Calculated properties

compound & space group & case & method & result & experiment \\
\hline
ZrCo$_{6}$P$_{4}$ & P$\bar{6}$m2 & -1.2% biaxial strain parallel to (10$\bar{1}$0) & DFT-r2SCAN & c-axis length 3.407 Å; theoretical density 7.734 g cm⁻³; mean nearest-neighbour distance 2.232 Å; smallest first-neighbour distance of phosphorus 2.155 Å; longest center-to-vertex distance in the P coordination polyhedron 2.309 Å; (10$\bar{1}$0) out-of-plane strain 0.975 % & - \\
kesterite CZTSe & I$\bar{4}$ & +0.75% biaxial strain parallel to (110) & DFT-r2SCAN & c-axis length 11.47 Å; theoretical density 5.579 g cm⁻³; mean nearest-neighbour distance 2.447 Å; smallest first-neighbour distance of tin 2.587 Å; longest center-to-vertex distance in the Sn coordination polyhedron 2.593 Å; (110) out-of-plane strain -0.592 % & unstrained Cu2ZnSnSe4 (I-4): a = 5.695, c = 11.342 Å (295 K, neutron powder Rietveld refinement), density 5.643 g/cm³ (calculated from measured lattice parameters) \\
ScP & P-6m2 & +1.5% uniaxial strain along [11-20] & DFT-r2SCAN & c-axis length 3.335 Å; theoretical density 3.185 g cm⁻³; mean nearest-neighbour distance 2.703 Å; smallest first-neighbour distance of phosphorus 2.703 Å; longest center-to-vertex distance in the P coordination polyhedron 2.715 Å; average lateral strain -0.339 % & unstrained ScP (NaCl type, Fm-3m): density 3.365 g/cm³ (powder, x-ray density) \\